First-principles data

1. Hf<sub>2</sub>Ti<sub>2</sub>In (Pmmm, no. 47), (001) in-plane biaxial strain of +1%: PET-OMAD-S (machine-learned potential) atomic volume 20 A^3/atom
2. La3O3S (R-3), at 300 K: r2SCAN meta-GGA wavenumber below which vibrational modes carry 50% of the heat current 52 cm-1, wavenumber below which vibrational modes carry 90% of the heat current 103 cm-1
3. Y<sub>4</sub>O<sub>4</sub>S<sub>3</sub> (Amm2, no. 38), mobile holes (h⁺): HSE06 + SOC maximum PF/τ at 300 K 6.6 ×10¹⁰ W/(m K² s), maximum PF/τ at 600 K 18 ×10¹⁰ W/(m K² s), maximum PF/τ at 900 K 31 ×10¹⁰ W/(m K² s)
4. Mg<sub>6</sub>SiO<sub>8</sub> (Fm-3m, no. 225), mobile holes (h⁺): r²SCAN + SOC thermopower at 900 K for a doping level of 1e+18 cm⁻³ 891 uV/K, thermopower at 900 K for a doping level of 1e+19 cm⁻³ 692 uV/K, thermopower at 900 K for a doping level of 1e+20 cm⁻³ 494 uV/K, thermopower at 900 K for a doping level of 1e+21 cm⁻³ 295 uV/K
5. HfN (hafnium(III) nitride) (P6<sub>3</sub>/mmc, no. 194), (10-10) slab, thickness t = 13.5 Å: HSE06 hybrid DFT N(E) within ~0.2 eV of E<sub>F</sub> 0.258 states/eV per atom
6. Ba<sub>2</sub>AgScO<sub>4</sub> (P4/mmm, no. 123): HSE06 hybrid DFT calculated E<sub>g</sub> 3.2 eV
7. YSc<sub>2</sub>SnN (P4/mmm, no. 123): r2SCAN meta-GGA unscreened intraband plasma energy 3.78 eV, position of the lowest plasmon resonance 14.57 eV, opaque-surface solar absorptance α<sub>sol</sub> 53 %, luminous transmittance of a 10 nm thick film 47 %, bandwidth of hyperbolic dispersion 0.00 eV, average interband ε₂ between 800 and 2500 nm 17
8. RbKCdPb (Ama2, no. 40): r²SCAN shifted to the HSE06 gap + SOC calculated optical absorption onset relative to E<sub>g</sub> 0.26 eV, direct absorption onset at α = 10 μm⁻¹ 1.21 eV, direct contribution to the absorption coefficient at 589 nm 69 per μm, photovoltaic efficiency limit of a 0.5 μm film from direct optical transitions 8.5 %
9. TiCo2 on Si(111): r²SCAN with HSE06 band edges (remark: this method failed its lab check) Schottky barrier to the conduction band 0.56 eV, Schottky barrier to the valence band 0.56 eV
10. YCuGe (P6<sub>3</sub>/mmc, no. 194): r2SCAN meta-GGA room-temperature resistivity 49 μΩ cm
11. La<sub>2</sub>CoCrO<sub>6</sub> (R-3, no. 148), T = 300 K: r²SCAN+U lattice thermal conductivity κ<sub>L</sub> in the a direction 3.5 W m⁻¹ K⁻¹, LTC along the b-axis 3.5 W m⁻¹ K⁻¹, lattice thermal conductivity κ<sub>l</sub> in the c direction 4.5 W m⁻¹ K⁻¹
12. HfTaFe<sub>2</sub> (P4/mmm, no. 123): r2SCAN meta-GGA small-sphere absorption in water over the 400–700 nm range 10 μm²/μm³, small-sphere absorption in water over the 700–1350 nm range 4.8 μm²/μm³
13. InSb(P<sub>2</sub>O<sub>7</sub>)<sub>2</sub> (Pna2<sub>1</sub>, no. 33), neutral V<sub>In</sub>, In-rich regime: r2SCAN meta-GGA formation energy E<sub>f</sub> 12.3 eV
14. (010) Bi<sub>3</sub>InS<sub>6</sub> surface (Cmc2<sub>1</sub>, no. 36), terminated by 2 S over S and 3 Bi, from the bulk band edges: r²SCAN+rVV10 surface electron affinity χ 4.7 eV
15. K<sub>4</sub>NpPu<sub>3</sub>S<sub>8</sub> (R-3m, no. 166): r²SCAN+rVV10 density of states effective mass for electrons 14 mₑ, effective conduction band density of states (300 K) 1.3e+21 cm⁻³, energy offset of the next same-spin conduction band 0.00 eV, energy of the opposite-spin conduction band minimum above the CBM 0.88 eV, hole effective mass m<sub>h</sub>* 1.8 mₑ, hole density-of-states effective mass 1.6 mₑ
16. LaPS (Pnma, no. 62), V<sub>S</sub>, 4c lattice site at (0.01, 0.25, 0.31) in reduced coordinates: r²SCAN with HSE06 band edges (+/2+) double donor level above the valence band 0.67 eV, (+/2+) double donor level below the conduction band 0.07 eV, (0/+) donor level above the valence band 0.72 eV, (0/+) donor level below the conduction band 0.02 eV
17. Cd<sub>4</sub>ZnS<sub>5</sub> (R3m, no. 160), V<sub>Zn</sub>, under the most favorable growth conditions for the defect: r²SCAN with HSE06 band edges (remark: further charges may be stable) defect formation energy ΔH<sub>D</sub>,q (q = +2, E<sub>F</sub> = E<sub>V</sub>) 0.62 eV, defect formation energy ΔH<sub>D</sub>,q (q = 0, E<sub>F</sub> = E<sub>V</sub>) 1.95 eV, defect formation energy ΔH<sub>D</sub>,q (q = -1, E<sub>F</sub> = E<sub>V</sub>) 2.75 eV, defect formation energy ΔH<sub>D</sub>,q (q = -2, E<sub>F</sub> = E<sub>V</sub>) 3.94 eV
18. scheelite lutetium orthoniobate (I4<sub>1</sub>/a, no. 88), Zr<sub>Lu</sub>: r²SCAN with HSE06 band edges (remark: further charges may be stable) zero-phonon line for hole capture in charge state 0 4.38 eV, structural relaxation energy after a defect of charge 0 captures a hole 0.84 eV, average phonon energy for hole capture in charge state 0 77 meV, Huang–Rhys factor S (lower bound, hole capture, q = 0) 10.9, classical energy barrier for hole capture by multiphonon emission at charge 0 3.75 eV, PL peak position for radiative hole capture by the 0 charge state 3.54 eV
19. CuPtF<sub>6</sub> (P-1, no. 2): r2SCAN meta-GGA elastic tensor component C<sub>45</sub> -10.2 GPa, elastic tensor component C<sub>46</sub> -5.7 GPa, elastic tensor component C<sub>56</sub> 7.8 GPa
20. graftonite-type Mn3(PO4)2 (P21/c): r²SCAN+U band-gap shift per unit pressure -31.6 meV/GPa, calculated slope of E<sub>g</sub> versus the natural logarithm of volume 2.61 eV, calculated volume deformation potential of the minimum direct band gap -1.44 eV, volume scaling exponent of the magnetic moment 0.05, bulk modulus B 82.6 GPa
21. full-Heusler TiNi<sub>2</sub>Sn: RPA@r²SCAN formation enthalpy -0.5 eV atom⁻¹; vs measured: formation enthalpy -187 kJ/mol (298 K, direct reaction calorimetry)
22. amorphous 85.1HfO<sub>2</sub>·14.9Ta<sub>2</sub>O<sub>5</sub>: r2SCAN meta-GGA (remark: a learned potential made the glass) static dielectric constant 20.463
23. FeIr<sub>2</sub> (P-3m1, no. 164): r2SCAN meta-GGA Fe 3d orbital occupancy per atom 6.6, centroid of the occupied Fe 3d PDOS (E<sub>F</sub> = 0) -3.20 eV, Ir 5d orbital occupancy per atom 7.9, centroid of the occupied Ir 5d PDOS (E<sub>F</sub> = 0) -3.62 eV
24. HfTiAu4 (P4/mmm): r2SCAN meta-GGA CIE 1976 lightness 76, CIELAB a* -2, colour coordinate b* 2, C* 3